First-principles data

1. orthorhombic AgAuSnSe₄ [Imma]: r2SCAN+rVV10 reflectance (λ = 450 nm) 28 %, reflectance (λ = 550 nm) 28 %, reflectance (λ = 633 nm) 32 %, reflectance (λ = 650 nm) 32 %
2. monoclinic TlBS₃ [P2₁/c], holes in the valence band: r2SCAN + SOC maximum S²σ/τ at room temperature 5.6 ×10¹⁰ W/(m K² s), maximum S²σ/τ at 600 K 13 ×10¹⁰ W/(m K² s), maximum S²σ/τ at 900 K 18 ×10¹⁰ W/(m K² s)
3. Rb2PdF6 [Fm-3m]: r2SCAN meta-GGA rms atomic displacement of rubidium per Cartesian direction at 0 K 0.054 angstrom, rms atomic displacement of palladium per Cartesian direction at 0 K 0.041 angstrom, rms atomic displacement of fluorine per Cartesian direction at 0 K 0.073 angstrom
4. ZnSe [Fm-3m], (100) surface, ending in ZnSe over ZnSe: r2SCAN meta-GGA mean tensile surface stress (τ11 + τ22)/2 1.9 N/m
5. InGa3As4 [Pmm2], +1% biaxial strain in the (010) plane: HISS cell volume per atom 24 Å³/atom
6. hexagonal Ba₃InTc₂O₉ [P6₃/mmc]: r2SCAN meta-GGA occupation n_5p per Ba atom 5.9, DOS-weighted average of E − EF over occupied Ba 5p states -11.98 eV, occupation n_5s per In atom 0.5, DOS-weighted average of E − EF over occupied In 5s states -7.12 eV, occupation n_5p per In atom 0.7, DOS-weighted average of E − EF over occupied In 5p states -4.98 eV
7. rutile germanium(IV) oxide, V(Ge): HSE06 hybrid DFT E_ZPL (electron capture, initial charge -3) 1.70 eV, lattice reorganization energy λ (e⁻ capture, initial q = -3) 1.46 eV, ⟨ħω⟩ (e⁻ capture, initial q = -3) 61 meV, lower limit of the Huang-Rhys parameter for electron capture at q = -3 23.7, classical NMP barrier (e⁻ capture, initial charge state -3) 0.01 eV
8. La2Rh4PtAs3 [P-4m2]: r2SCAN meta-GGA occupation n_5d per La atom 2.1, DOS-weighted average of E − EF over occupied La 5d states -2.94 eV, occupation n_4f per La atom 0.2, DOS-weighted average of E − EF over occupied La 4f states -1.84 eV, occupation n_4d per Rh atom 8.3, DOS-weighted average of E − EF over occupied Rh 4d states -2.73 eV
9. trigonal CaMgAlSiP [P3m1]: a fit to the RPA's screening (on r2SCAN's bands) screening parameter 1.19 Å⁻¹
10. tetragonal Mg₂Ga₅ [I4/mmm]: r2SCAN meta-GGA cell volume per atom 19 Å³/atom
11. orthorhombic AgHgSI [P2₁2₁2₁]: r2SCAN+rVV10 elastic modulus c11 56.6 GPa, elastic modulus c12 21.4 GPa, elastic modulus c13 17.6 GPa, elastic modulus c22 36.8 GPa, elastic modulus c23 22.7 GPa, elastic modulus c33 33.8 GPa
12. HfNi2As [P63/mmc]: r2SCAN meta-GGA calculated band gap Eg 0.0 eV
13. MgW3O9 [P-3m1]: HSE06 hybrid DFT calculated band gap Eg 0.0 eV
14. tetragonal RbAuH₃ [I4/mmm]: HSE06 hybrid DFT calculated band gap Eg 3.2 eV
15. CrB-type niobium monoboride, ε_biax = +1.5% in the (010) plane: DFT (PBEsol) wavenumber of the lowest-lying optical phonon at the Brillouin zone centre (negative if imaginary) 216.3 cm^-1
16. tetragonal Ta₂MoO₆ [P4₂/mnm]: r2SCAN+U energy separation to the next valence band of the same spin 0.94 eV
17. trigonal magnesium aluminium oxide [P3m1], at T = 600 K: r2SCAN meta-GGA lattice contribution to the thermal conductivity 11 W/(m K), lattice thermal conductivity without isotope scattering 12 W/(m K), lattice thermal conductivity κL for 100 nm grains 8.2 W/(m K), thermal diffusivity α (lattice only) 2.9 mm²/s, isochoric volumetric heat capacity 3.91 MJ/(m³ K), heat-capacity-weighted phonon–phonon linewidth in per cent of frequency 2.0
18. usovite (Ba₂CaMgAl₂F₁₄), at T = 300 K: r2SCAN meta-GGA frequency at which the normalised accumulated lattice thermal conductivity reaches 50% 49 cm^-1, frequency at which the normalised accumulated lattice thermal conductivity reaches 90% 260 cm^-1
19. Ca2TaN3 [Cmc21]: r2SCAN meta-GGA modulus of the tantalum nuclear quadrupole coupling e²Qq/h 1846 MHz, highest-frequency Ta NQR line 396 MHz
20. triclinic SrCaGe₄O₁₀ [P1]: r2SCAN meta-GGA lattice parameter a 5.520 angstrom, unit-cell edge length b 5.583 angstrom, cell length c 6.924 angstrom, theoretical density 5.106 g cm⁻³, mean distance to the closest neighbouring atom 1.854 angstrom
21. Fe3CoSi4 [P3], (0001) surface: DFT (PBEsol) surface energy 2.6 J/m2
22. rhombohedral Li₂TlIO₆ [R3]: r2SCAN meta-GGA electron eff. mass (ab plane) 0.51 m_e, effective mass of electrons along the crystallographic c axis 0.40 m_e
23. PtSn(10-10) on a trigonal La₂O₃(0001) substrate: r2SCAN+rVV10 (remark: this method failed a lab check: work of separation) interfacial work of separation 0.69 J/m2
24. orthorhombic calcium metastannate [Imma]: r2SCAN meta-GGA G-modulus 81.3 GPa, E-modulus 210 GPa, Poisson's ratio σ 0.29, theoretical density 5.49 g cm⁻³, bulk modulus B 167 GPa, universal anisotropy index (5G_V/GR + KV/KR − 6) 0.14 [measured: CaSnO3 (Pnma): shear modulus = 89.3 GPa (powder, ultrasonic interferometry), bulk modulus = 163 GPa (high-pressure diffraction); CaSnO3 (perovskite type, Pnma): density = 5.572 g/cm³ (X-ray cell volume)]
25. monoclinic LiSc₄Se₅S [C2/m]: r2SCAN meta-GGA magnetization M 0.0 μB/atom
26. orthorhombic Rh₂CuAl₃ [Cmmm]: r2SCAN meta-GGA Fermi-level density of states 0.39 per eV per atom
27. orthorhombic Cd₂SeTe [Pmmn]: DFT (PBEsol) near-Fermi-level density of states (DOS, window half-width ≈ 0.2 eV) 0.313 states/eV per atom
28. hexagonal W₂TeS₃ [P-6m2]: r2SCAN+rVV10 incompressibility 56 GPa
29. trigonal Y₂CuAl₃ [P3m1]: MACE-MPA-0 (machine-learned potential) wavenumber of the lowest-lying optical phonon at the Brillouin zone centre (negative if imaginary) 65.78 cm^-1
30. monoclinic Sr₃In₂Ga₂ [C2/m]: r2SCAN meta-GGA plasma frequency 2.83 eV, root mean square (RMS) electron velocity on the Fermi surface 5.12 ×10⁵ m/s, product of electrical resistivity ρ and carrier mean free path λ 33.2 ×10⁻¹⁶ Ω m², plasma frequency along the direction where it is lowest 1.32 eV, maximum Drude plasma frequency 4.33 eV, product of bulk resistivity and mean free path (ρ0λ) along the optimal axis 15.2 ×10⁻¹⁶ Ω m²
31. monoclinic SrCaAl₄O₈ [Pm]: AM05 (remark: doubtful) hole eff. mass (directional harmonic avg.) 1.038 m_e
32. hexagonal Zn₄InGaO₇ [P6₃/mmc], ε_biax = -1.2% in the (11-20) plane: PBE0 calculated band gap Eg 3.5 eV [measured: Zn4InGaO7 (amorphous): optical gap = 2.85 eV (298 K, nominal target composition, film Zn content differs, Tauc plot)]